Computed values

At the PET-OMAD-S (machine-learned potential) level, BaAlSiH (Cm) shows a mean linear thermal expansion coefficient at 300 K of 13.46 10⁻⁶/K, a mean Grüneisen parameter at 300 K of 1.238, a heat capacity at constant pressure at 300 K of 75.12 J/(mol K) and an entropy at 298.15 K of 97.64 J/(mol K). At the self-consistent phonons (a learned potential corrected by r2SCAN, on DFT's structure as the potential relaxed it when warm) level, SrBeAsH (P3m1) (temperature: 300) shows a vibrational free energy at 300 K by SCPH in a potential corrected to r2SCAN of 54.7 meV per atom, a vibrational entropy at 300 K by SCPH in a potential corrected to r2SCAN of 86.8 J/(mol K) and a temperature from which it is stable by SCPH in a potential corrected to r2SCAN of 0.0 K. According to PBEsol, C40 CrSi2 (P6222) has a lowest optical phonon at the zone centre (negative if imaginary) of 205.3 cm⁻¹, a mean linear thermal expansion coefficient at 300 K of 7.528 10⁻⁶/K, a thermal expansion coefficient across the c axis at 300 K of 8.123 10⁻⁶/K, a thermal expansion coefficient along the c axis at 300 K of 6.338 10⁻⁶/K, a mean Grüneisen parameter at 300 K of 1.646 and a heat capacity at constant pressure at 300 K of 61.38 J/(mol K). In the lab, it shows a linear thermal expansion coefficient of 12.9 10⁻⁶/K (C40, 298 to 973 K), a linear thermal expansion coefficient of 9.2 10⁻⁶/K (in the basal plane, 293 to 873 K), a linear thermal expansion coefficient of 7.4 10⁻⁶/K (along c, 293 to 873 K), a Grüneisen parameter of 2 (295 K, approximate) and a heat capacity of 58.8 J/(mol K) (298 K). According to PBEsol, HfTa₃C₄ (P4/mmm) has an entropy at 298.15 K of 163.44 J/(mol K). At the PBEsol level, rock-salt KF shows a mean linear thermal expansion coefficient at 300 K of 32.61 10⁻⁶/K, a mean Grüneisen parameter at 300 K of 1.587, a heat capacity at constant pressure at 300 K of 49.40 J/(mol K) and an entropy at 298.15 K of 66.48 J/(mol K). As measured, it has a linear thermal expansion coefficient of 34.8 10⁻⁶/K (300 K), a Grüneisen parameter of 1.45 (298 K, thermal expansion), a heat capacity of 49 J/(mol K) (300 K) and a standard entropy of 66.5 J/(mol K) (NaCl type, 298 K). At the PBEsol, quasi-harmonic to first order, at constant pressure level, Pb₂DyNa (P4/mmm) shows a heat capacity at constant pressure at 300 K by PBEsol of 101.6 J/(mol K). At the PBEsol, harmonic, at constant volume level, ZnCuPt₂ (P4/mmm) (element: Zn) shows a harmonic heat capacity at 298 K by PBEsol of 95.6 J/(mol K). At the PET-OMAD-S (machine-learned potential) level, CdMgS2 (P3m1) shows a lowest optical phonon at the zone centre (negative if imaginary) of 58.16 cm⁻¹, a mean linear thermal expansion coefficient at 300 K of 5.129 10⁻⁶/K, a thermal expansion coefficient across the c axis at 300 K of 6.822 10⁻⁶/K, a thermal expansion coefficient along the c axis at 300 K of 1.743 10⁻⁶/K, a mean Grüneisen parameter at 300 K of 0.554 and a heat capacity at constant pressure at 300 K of 90.76 J/(mol K). At the PBE level, rock-salt PbSe (Fm3̄m) shows a mean linear thermal expansion coefficient at 300 K of 23.56 10⁻⁶/K, a mean Grüneisen parameter at 300 K of 2.436, a heat capacity at constant pressure at 300 K of 51.78 J/(mol K) and an entropy at 298.15 K of 104.58 J/(mol K). Experiment gives PbSe (Fm-3m) a linear thermal expansion coefficient of 19.4 10⁻⁶/K (295 K), a Grüneisen parameter of 1.65 (NaCl type), a heat capacity of 50.2 J/(mol K) (298.15 K, evaluated compilation) and a standard entropy of 102.5 J/(mol K) (clausthalite, 298.15 K). At the PBEsol level, Heusler SnNi₂Lu shows a lowest optical phonon at the zone centre (negative if imaginary) of 97.56 cm⁻¹, a mean linear thermal expansion coefficient at 300 K of 14.73 10⁻⁶/K, a mean Grüneisen parameter at 300 K of 2.285, a heat capacity at constant pressure at 300 K of 101.24 J/(mol K) and an entropy at 298.15 K of 159.00 J/(mol K). At the a learned potential, quasi-harmonic to first order, at constant pressure, on a structure that the potential relaxed and DFT didn't level, GaCuLi (P3̄m1) shows a heat capacity at constant pressure at 300 K by a learned potential of 69.9 J/(mol K). At the PBEsol, harmonic level, HgPt₄Gd (F4̄3m) shows a ratio of the lowest phonon gap's upper edge to its lower (1 if there is no gap) by PBEsol of 1.18, a zero-point energy by PBEsol of 19.7 meV per atom, a vibrational entropy at 298 K by PBEsol of 272.4 J/(mol K) and a harmonic heat capacity at 298 K by PBEsol of 145.8 J/(mol K).